Computed values

PdAgAu4 in C2/m by DFT-r2SCAN → reflectivity (450 nm) 53 %, reflectivity (550 nm) 61 %, reflectivity (633 nm) 65 %, reflectivity (650 nm) 66 %
La2TcPt3Si4 in P-4m2 by DFT-r2SCAN → Fermi-level DOS including spin-orbit effects 0.35 per eV per atom
BaCu2Se2 in I4/mmm by DFT-HSE06 → calculated band-gap energy 1.22 eV; vs measured: BaCu2Se2 (Pnma): band gap 1.8 eV (powder, 295 K, diffuse reflectance)
Ba2CrN4Sr in Pmmn by DFT-r2SCAN → principal component of the electric field gradient at the barium site 10.0 ×10²¹ V/m², (V_xx − V_yy)/V_zz at the Ba site 0.48, unsigned quadrupole coupling constant (QCC) of Ba 57.3 MHz, Ba NQR frequency ν_NQR (highest line) 29.7 MHz, principal component of the electric field gradient at the strontium site -10.5 ×10²¹ V/m², (V_xx − V_yy)/V_zz at the Sr site 0.20
Cs2F6MoNa in Fm-3m by r2SCAN+U shifted to the HSE06 gap → static refractive index n(0) 1.59, electronic part of the relative permittivity (ε_el) 2.51, optical constant n at 589 nm 1.60, Abbe value 65, direct absorption onset at α = 1 μm⁻¹ 7.79 eV, calculated E_onset − E_g 3.29 eV
N12Nb7V in Pm by DFT-r2SCAN → site magnetic moment (max.) 0.82 μ_B, J_s 0.00 T, absolute DOS spin polarization at E_F 0.00 %, energy gain of the FM state over the most stable alternative spin configuration -46 meV per magnetic atom
AlAuHf in F-43m, biaxially strained by +0.5% in the (001) plane by SCAN → calculated band-gap energy 0.81 eV
Ba2CaCu3F14 in C2/c by DFT-r2SCAN → shortest Cu–F distance 1.87 Å, shortest Ca–F distance 2.26 Å, shortest Ba–F distance 2.64 Å